- La5GdN6 (space group P1), Mössbauer signal from 155Gd nuclei: r²SCAN δ(Gd) relative to the SmPd3 source 0.45 mm/s, Gd quadrupole coupling constant 2.38 mm/s, gadolinium electric field gradient (Vzz) 5.41 ×10²¹ V/m², gadolinium electric field gradient (EFG) asymmetry parameter 0.63
- AgAlSe2 (space group P-4m2): r2SCAN+rVV10 shifted to the HSE06 gap calculated absorption onset relative to the band gap 0.05 eV, threshold energy for direct absorption of 10 per micrometer 3.74 eV, direct contribution to the absorption coefficient at 589 nm 2.2 per μm, ideal solar cell efficiency for a 0.5 μm thick absorber with direct absorption only 23.0 %
- Y3Co2In3 (space group Amm2): r²SCAN mean-field ordering temperature 491 K, paramagnetic Curie temperature θp 341 K
- MgVP2O7 (space group C2): r2SCAN+U energy above the convex hull 19 meV/atom, mass per unit volume 3.44 g/cm3
- GaVO2 (space group C2/m): r2SCAN+U plasma frequency 2.03 eV, root mean square (RMS) electron velocity on the Fermi surface 5.79 ×10⁵ m/s, product of resistivity and mean free path 74.3 ×10⁻¹⁶ Ω m², min. plasma freq. 0.64 eV, maximum plasma frequency 2.72 eV, electrical resistivity times electron mean free path (ρ·λ) for transport along the best axis 40.4 ×10⁻¹⁶ Ω m²
- NaAc(SO4)2 (space group P-1): r²SCAN number of electrons in occupied 2p states per O atom 4.8, occupied O 2p band center relative to the valence band maximum -2.65 eV
- Sr4SnSe5 (space group I4), free carriers (electrons): r2SCAN with spin–orbit coupling Seebeck coefficient α for a doping density of 1e+18/cm³ at 300 K -637 uV/K, Seebeck coefficient α for a doping density of 1e+19/cm³ at 300 K -438 uV/K, Seebeck coefficient α for a doping density of 1e+20/cm³ at 300 K -237 uV/K, Seebeck coefficient α for a doping density of 1e+21/cm³ at 300 K -42 uV/K
- Y3Ni2Au (space group P4/mmm): r²SCAN unscreened Drude ħω_p 5.51 eV, smallest principal value of unscreened ħω_p 5.02 eV, energy of the lowest-lying plasmon 12.18 eV, −Re(ε)/Im(ε) at a wavelength of 633 nm 0.23, solar energy absorption of an opaque layer 41 %, visible transmittance T_vis at a film thickness of 10 nm 44 %
- Pd8Se (space group P-62m): r²SCAN number of electrons in occupied 4d states per Pd atom 9.3, centroid of the occupied Pd 4d PDOS (EF = 0) -2.41 eV, number of electrons in occupied 4p states per Se atom 4.0, centroid of the occupied Se 4p PDOS (EF = 0) -5.72 eV
- Cs2TaSI5 (space group I4mm): r2SCAN+rVV10 electron DOS effective mass 1.7 m0, 300 K effective density of conduction-band states NC 5.8e+19 per cm³, energy difference between the first and second conduction bands 0.89 eV, effective hole mass 1.2 m0, valence-band density-of-states effective mass 2.4 m0, effective density of states at the valence band edge at 300 K 9.5e+19 per cm³
- Fe3Co5 (space group Cmmm): r²SCAN saturation magnetization 2.35 T, P(EF) -58 %
- Ba8Rh2F (space group C2/m): r2SCAN+rVV10 (remark: metallic, and in good metals electrons carry most of the heat) K/G 1.98, vl 1.93 km/s, transverse sound velocity 1.06 km/s, Debye velocity 1.18 km/s, θD 99 K, lower limit of lattice thermal conductivity 0.18 W m⁻¹ K⁻¹
- Cs5CuO2Te (space group P4/mmm): DD-r2SCANH calculated energy band gap 2.87 eV
- YbYAl6(BO3)8 (space group R32): r²SCAN mh (∥ ab) 34 m0
- Ti5CuSb3 (space group P63/mcm): r²SCAN plasma frequency 2.54 eV, root mean square (RMS) electron velocity on the Fermi surface 2.92 ×10⁵ m/s, product of resistivity and mean free path 23.3 ×10⁻¹⁶ Ω m², min. plasma freq. 2.14 eV, maximum plasma frequency 3.19 eV, electrical resistivity times electron mean free path (ρ·λ) for transport along the best axis 14.7 ×10⁻¹⁶ Ω m²
- SrLuCuSe3(001) surface (space group Cmcm), top layer a half-occupied layer of SrCuSe, then Se: r²SCAN calculated Eg,surf 0.96 eV
- C12H10Br4Hg2N4 (space group P-1), holes: r2SCAN with spin–orbit coupling (remark: The holes are so heavy that they may hop rather than move in bands, which the calculation assumes) Seebeck coefficient α for a doping density of 1e+18/cm³ at 300 K 699 uV/K, Seebeck coefficient α for a doping density of 1e+19/cm³ at 300 K 501 uV/K, Seebeck coefficient α for a doping density of 1e+20/cm³ at 300 K 303 uV/K, Seebeck coefficient α for a doping density of 1e+21/cm³ at 300 K 109 uV/K
- Ga4NPAs2 (space group P-42m): HSE wavenumber of the lowest-lying optical phonon at the Brillouin zone centre (negative if imaginary) 96.68 cm⁻¹
- Cs3La3UTe8 (space group R-3m): r2SCAN+rVV10 energy above the convex hull 33 meV/atom, cohesion energy 4.32 eV atom⁻¹, mass per unit volume 5.12 g/cm3, E_form (SOC) -1.579 eV atom⁻¹
- NaTl3Te2 (space group C2/m): r2SCAN+rVV10 number of electrons in occupied 6s states per Tl atom 1.8, occupied Tl 6s band center relative to the valence band maximum -5.25 eV, number of electrons in occupied 6p states per Tl atom 1.2, number of electrons in occupied 5s states per Te atom 1.7, occupied Te 5s band center relative to the valence band maximum -10.61 eV, number of electrons in occupied 5p states per Te atom 4.6
- P-3m1 HfTe2(0001) on P-4m2 InGaAs2(112) [zincblende (110)]: r2SCAN+rVV10 with HSE06 band edges (remark: this method failed a lab check: a barrier's change between two metals on one substrate) electron injection barrier 0.315 eV, hole injection barrier 0.244 eV
- CdHg2S3 (space group Cc): PBE0 average volume per atom 25.8 Å3/atom
- ordered Nb0.5Ta0.5Mo2 (space group Cmmm), +1.5% [100]/[001] shear strain: r2SCAN+rVV10 density of electronic states g(E) within roughly 0.2 eV on either side of the Fermi level 0.407 states/eV per atom, strain-induced change in total energy 1.828 meV/atom, shear stress 2.353 GPa
- GeTe2F12 (space group Pnnm), at 300 K: r2SCAN+rVV10 lattice thermal conductivity κL in the a direction 0.48 W m⁻¹ K⁻¹, lattice thermal conductivity along the b axis 0.80 W m⁻¹ K⁻¹, κL along c 0.85 W m⁻¹ K⁻¹
- ordered Hf0.25Zr0.75Fe2 (space group R3m): r2SCAN with spin–orbit coupling magnetocrystalline anisotropy K 0.51 MJ/m³, E_MCA 0.071 meV per magnetic atom, magnetocrystalline anisotropy field μ₀H_A 1.4 T, magnetic hardness parameter √(K/(μ₀M_s²)) 0.85, upper bound on (BH)_max 177 kJ/m³, magnetic polarization J (spin only) 0.94 T
- KLaPuBr6 (space group P-31c): r2SCAN+rVV10 magnetization M 0.67 μB/atom
- hexagonal Tb(OH)3: r²SCAN electron DOS effective mass 0.58 m0, 300 K effective density of conduction-band states NC 1.1e+19 per cm³, energy difference between the first and second conduction bands 1.80 eV, effective hole mass 1.3 m0, valence-band density-of-states effective mass 1.4 m0, effective density of states at the valence band edge at 300 K 4.2e+19 per cm³
- ErFeRu (space group Imma): r²SCAN (remark: 4f moments left out) magnetization M 0.91 μB/atom
- Ca3Ni3Al (space group Cmcm): r²SCAN plasma frequency 3.26 eV, root mean square (RMS) electron velocity on the Fermi surface 4.06 ×10⁵ m/s, product of resistivity and mean free path 20.1 ×10⁻¹⁶ Ω m², min. plasma freq. 2.16 eV, maximum plasma frequency 4.22 eV, electrical resistivity times electron mean free path (ρ·λ) for transport along the best axis 13.5 ×10⁻¹⁶ Ω m²
- face-centered cubic Ni: MEAM (force field) average volume per atom 10.9 Å3/atom; vs experiment: volume 10.94 Å³/atom (diffraction)
- interface between Hf0.7Nb0.3O1.84N0.2 and GaN: r2SCAN with hybrid band edges (remark: a learned potential made the glass; this method failed a lab check: barrier for electrons) conduction band discontinuity (Hf0.7Nb0.3O1.84N0.2 relative to GaN) 0.959 eV
- GeV2O4F2 (space group Pnma): r2SCAN+U vibrational Helmholtz free energy at 50 K 72 meV/atom, vibrational Helmholtz free energy at 100 K 71 meV/atom, vibrational Helmholtz free energy at 200 K 64 meV/atom, vibrational Helmholtz free energy at 298 K 50 meV/atom, vibrational Helmholtz free energy at 600 K -28 meV/atom, vibrational Helmholtz free energy at 1000 K -187 meV/atom